| Crystal | Symmetry | System | Method | Remark | Result | lab value |
|---|---|---|---|---|---|---|
| Sr2TiO(PO4)2 | Cc | interstitial H | DD-RSH-CAM | further charges may be stable | trap level Et − Ev (1+/0) 4.01 eV | - |
| ordered LaNiSb0.5As0.5 | P-6m2 | (10-12) slab, NiAs-terminated, with La beneath | r2SCAN | - | WF 3.35 eV | - |
| Ge2SnY2 | Cmmm | - | r2SCAN | - | average Bader volume of Y 17.1 Å³; average Bader volume of Sn 35.0 Å³; average Bader volume of Ge 24.4 Å³ | - |
| UIrSn | P-62m | (10-10) surface, 6.3 Å film | r2SCAN | - | WF 3.25 eV | - |
| As2Mo2O12Sr | P21/c | electrons in the conduction band | HSE06 + spin-orbit coupling | - | thermoelectric power (TEP) at 600 K with doping of 1e+18 per cubic centimetre -758 μV K⁻¹; thermoelectric power (TEP) at 600 K with doping of 1e+19 per cubic centimetre -559 μV K⁻¹; thermoelectric power (TEP) at 600 K with doping of 1e+20 per cubic centimetre -362 μV K⁻¹; thermoelectric power (TEP) at 600 K with doping of 1e+21 per cubic centimetre -174 μV K⁻¹ | - |
| CrPd16Si15 | Cm | - | r2SCAN | - | B0 158 GPa | - |
| In5Sr4Y | P4/mmm | (001) slab, Sr-terminated, with In, Sr, In, Sr and In beneath and, on the other side, In-terminated, with Y beneath | r2SCAN | - | mean surface energy γ 0.78 J/m²; average tensile surface stress (τ11 + τ22)/2 0.5 N/m | - |
| C36 MgNi2 | P63/mmc | - | r2SCAN | - | magnetic moment 0.18 μB/atom | - |
| C4Si3Ti | P3m1 | P = 5 GPa | GFN1-xTB (tight binding) | - | average volume per atom 11.0 Å^3/atom | - |
| sinkankasite MnAl(HPO4)2(OH)·6H2O | - | - | r²SCAN+U+rVV10 | - | saturation magnetisation μ_0M_s 0.20 T | - |
| PbSe4Tl2Zr | C2/c | electrons in the conduction band | HSE06 + spin-orbit coupling | - | highest power factor normalised by the relaxation time at 300 K with a Seebeck coefficient of magnitude no less than 100 microvolts per K 2.5 ×10¹⁰ W/(m K² s); highest power factor normalised by the relaxation time at 600 K with a Seebeck coefficient of magnitude no less than 100 microvolts per K 7.8 ×10¹⁰ W/(m K² s) | - |
| ZrSe3 | P21/m | - | HSE06 | - | computed bandgap energy 1.04 eV | optical gap = 1.25 eV (ZrSe3 type) |
| Ge/Si0.15625Ge0.71875Sn0.125 heterostructure on Si0.03Ge0.97(001) | - | - | HSE06 + spin-orbit coupling | - | valence-band edge of Ge above that of Si0.15625Ge0.71875Sn0.125 -0.112 eV; computed bandgap of Ge 0.715 eV | - |
| hcp nickel | P63/mmc | biaxially strained by -3% in the (10-10) plane | MACE-MPA-0 (machine-learned potential) | - | strain energy 22.53 meV per atom; mean in-plane stress (negative in compression) -11.49 GPa | - |
| YNbO4 (yttrium niobate) | P2/c | electrons in the conduction band | r²SCAN + spin-orbit coupling | - | thermoelectric power (TEP) at 600 K with doping of 1e+18 per cubic centimetre -746 μV K⁻¹; thermoelectric power (TEP) at 600 K with doping of 1e+19 per cubic centimetre -547 μV K⁻¹; thermoelectric power (TEP) at 600 K with doping of 1e+20 per cubic centimetre -350 μV K⁻¹; thermoelectric power (TEP) at 600 K with doping of 1e+21 per cubic centimetre -165 μV K⁻¹ | - |
| NbMoGe | Pnma | - | r2SCAN | - | N(EF) 0.67 per eV per atom | - |
| GaS (gallium(II) sulfide) | R-3m | - | r²SCAN+rVV10 | - | average Bader volume of Ga 15.5 Å³; average Bader volume of S 27.7 Å³ | - |
| Ca2In5Mg | I4/mmm | - | r2SCAN | - | EFG tensor eigenvalue Vzz for Ca -0.18 ×10²¹ V/m²; quadrupole asymmetry parameter for calcium 0.32; abs(CQ) for Ca 0.176 MHz; highest ν_NQR(Ca) 0.037 MHz; EFG tensor eigenvalue Vzz for Mg 0.14 ×10²¹ V/m²; quadrupole asymmetry parameter for magnesium 0.00 | - |
| GeAs2 (germanium diarsenide) | Pbam | electrons in the conduction band | r²SCAN + spin-orbit coupling | The undoped crystal's own electrons and holes change the coefficient by 10 μV/K or more up to 10¹⁸ per cm³ at 900 K, and the second set's often at heavier doping and lower temperature too. Those values hang on the gap, and on giving electrons and holes the same relaxation time. r2SCAN usually makes a gap too narrow. HSE06 gives these bands a gap of 1.24 eV | thermoelectric power (TEP) at 900 K with doping of 1e+18 per cubic centimetre -599 μV K⁻¹; thermoelectric power (TEP) at 900 K with doping of 1e+19 per cubic centimetre -446 μV K⁻¹; thermoelectric power (TEP) at 900 K with doping of 1e+20 per cubic centimetre -264 μV K⁻¹; thermoelectric power (TEP) at 900 K with doping of 1e+21 per cubic centimetre -118 μV K⁻¹ | - |
| A-site-ordered perovskite strontium copper titanate | - | - | r2SCAN | - | band gap pressure coefficient -0.4 meV/GPa; computed band-gap deformation potential dE_g/d ln V 0.09 eV; computed derivative of the smallest direct gap with respect to ln V 0.19 eV; d(log moment)/d(log volume) 0.22; bulk modulus B 225 GPa | - |
| Tm4S3 | R-3m | (01-18) surface | r2SCAN | - | r2SCAN E_ads(NH3, molecular) -0.99 eV | - |
| AgBO2 (silver metaborate) | I-42d | - | r2SCAN | - | refractive index n⊥ for polarisation normal to c 2.077; refractive index for light polarized along the c axis 2.075 | - |
| L21 GaNi2Ti | - | - | rVV10 | - | heat of formation -0.51 eV atom⁻¹ | formation enthalpy = -170 kJ/mol (298 K, direct reaction calorimetry) |
| Ca3Mg7Rh4 | C2/m | - | r2SCAN | - | unscreened Drude plasma energy 3.43 eV; minimum unscreened ħω_p over polarizations 3.36 eV; lowest bulk plasmon energy 9.91 eV; localized surface plasmon resonance quality factor −ε1/ε2 at 633 nm 0.59; solar absorptance at zero transmittance 34 %; visible light transmittance of a 10 nm film 30 % | - |